Computed values

Compound  Symmetry  System  Method  Remark  Theoretical band gap Eg [eV]  experiment
Ta4CS5  C2/m  -  HSE06 hybrid DFT  -  0.0  -
GeSe  I4/mmm, No. 139  2 GPa  HSEsol  -  0.0  GeSe (Pnma) at ambient pressure: band gap = 1.13 eV (single crystal, room-temperature absorption)
GaSe2  P-1  -  HSE06+D3  -  1.4  -
NbTaSi3C5  P3m1, No. 156  6 GPa  HSE06 hybrid DFT  -  0.0  -
CrTlNaO4  P2_1/m, No. 11  -  HSE06 hybrid DFT  -  3.8  -
RuMgAs(10-10) surface  P-62m, No. 189  d_slab = 17.3 Å  HSE06 hybrid DFT  -  0.0  -
InSbTe2  C2/m  at 4 GPa  MS-PBEl  -  0.0  -
Pt2Hf2Se7Te  Pm, No. 6  -  HSE12  doubtful  0.4  -